Simulation summary

rhombohedral KSr2AtO6 (R-3, #148) / r2SCAN with spin–orbit coupling / r2SCAN gap with the coupling: 2.01 eV
orthorhombic LaScO3 / r2SCAN with spin–orbit coupling / r2SCAN gap with the coupling: 4.49 eV; vs experimental value: band gap 6.0 eV (onset of optical conductivity)
Cu3P11 (Cm) / r2SCAN with spin–orbit coupling / r2SCAN gap with the coupling: 0.89 eV
monoclinic NH4CH2NS2 (Cc, #9) / r2SCAN with spin–orbit coupling / r2SCAN gap with the coupling: 2.92 eV
monoclinic Sn3WO6 (C2/c, #15) / r2SCAN with spin–orbit coupling / r2SCAN gap with the coupling: 2.10 eV
triclinic CuSbS2 (P-1, #2) / r2SCAN with spin–orbit coupling / r2SCAN gap with the coupling: 0.68 eV; vs experimental value: CuSbS2 (phase not stated): band gap 1.55 eV (300 K, indirect, optical absorption)
Rb3TlBr4 (I4/mmm) / r2SCAN with spin–orbit coupling / r2SCAN gap with the coupling: 3.22 eV
monoclinic CdGaSbO5 (C2/c, #15) / r2SCAN with spin–orbit coupling / r2SCAN gap with the coupling: 2.27 eV